Computed values

- Pt2SSe3 (space group P-3m1), temperature: 300: r²SCAN+rVV10 κph ∥ c (300 K, BTE, r2SCAN) 0.97 W/(m·K)
- Lu2Si2O7 (space group C2/m), temperature: 300: DFT (r2SCAN) κph ∥ c (300 K, BTE, r2SCAN) 9.20 W/(m·K); vs experimental value: thermal conductivity 4.4 W/(m K) (295 K)
- AsS3Tl3 (space group P213), temperature: 300: r²SCAN+rVV10 κph ∥ c (300 K, BTE, r2SCAN) 0.40 W/(m·K)
- GeTe5Zn4 (space group P3m1), temperature: 300: r²SCAN+rVV10 κph ∥ c (300 K, BTE, r2SCAN) 2.52 W/(m·K)